- SnMnMg (space group P4/nmm, no. 129), As substituting for Sn (As_{Sn}), 1 in 8: r²SCAN+rVV10 average DOS within approximately ±0.4 eV of the Fermi level 0.438 states/eV per atom, spin polarisation near the Fermi level -32.96 %, total spin magnetic moment of the cell 30.68 μB, largest on-site spin moment 4.009 μB
- LiZn4P3 (space group R-3m): r²SCAN electron density-of-states effective mass 1.1 m0, Nc at 300 K 2.7e+19 per cm³, ΔE to next CB 0.99 eV, effective mass (holes) 0.56 m0, hole DOS effective mass 1.0 m0, valence band effective density of states Nv at 300 K 2.6e+19 per cm³
- Al3Ga2As5 (space group Cm, no. 8), at 4 GPa: HISS+SOC calculated bandgap energy 2.14 eV
- Y2CaS4 (space group Pnma, no. 62), conduction electrons: r²SCAN + spin-orbit coupling Seebeck coefficient at 900 K and a carrier concentration of 1e+18 cm⁻³ -569 μV/K, Seebeck coefficient at 900 K and a carrier concentration of 1e+19 cm⁻³ -371 μV/K, Seebeck coefficient at 900 K and a carrier concentration of 1e+20 cm⁻³ -183 μV/K
- RuAg2O2F4 (space group C2/m, no. 12): r²SCAN+rVV10 bulk modulus B 28 GPa
- TiZrCuO5 (space group P212121, no. 19): r²SCAN Cu root mean square displacement (1D RMSD) at 298 K 0.081 angstrom, Zr root mean square displacement (1D RMSD) at 298 K 0.071 angstrom, Ti root mean square displacement (1D RMSD) at 298 K 0.068 angstrom, O root mean square displacement (1D RMSD) at 298 K 0.086 angstrom
- Ti2VZn2 (space group C2/m): r²SCAN V/N 15.2 Å^3/atom
- Cs2SbHCl6 (space group Cm, no. 8), 121Sb Mössbauer spectroscopy: r²SCAN+rVV10 Sb Mössbauer shift δ (w.r.t. InSb) -8.70 mm/s, quadrupole coupling eQV_zz at the Sb site 4.37 mm/s, EFG tensor eigenvalue Vzz for Sb -9.97 ×10²¹ V/m², EFG asymmetry parameter η at the Sb site 0.58
- ZrHfAsP (space group P63mc, no. 186): r²SCAN 400–700 nm absorption cross section per volume of a sphere in water in the small-particle limit 16 μm²/μm³, 700–1350 nm absorption cross section per volume of a sphere in water in the small-particle limit 5.5 μm²/μm³
- Pt3Cr (space group Pm-3m, no. 221), on the lattice of CrAu3: r²SCAN average DOS within approximately ±0.2 eV of the Fermi level 1.575 states/eV per atom, mean magnitude of the group velocity on the Fermi surface 2.844 10⁵ m/s, spin polarisation near the Fermi level 48.00 %, largest on-site spin moment 3.562 μB [expt.: unstrained Pt3Cr (Pm-3m): ordered moment 2.88 μB (for Cr, polarized neutron diffraction)]
- PtY2N2 (space group I4/mmm, no. 139): r²SCAN (remark: without LO-TO splitting) ω_max(Γ) 640 cm^-1
- MgHg2Se2S (space group Cmc21): r²SCAN+rVV10 energy above the convex hull 85 meV atom⁻¹, cohesion energy 2.61 eV atom⁻¹, ρ_calc 6.38 g/cm³, formation enthalpy with spin-orbit coupling -0.658 eV atom⁻¹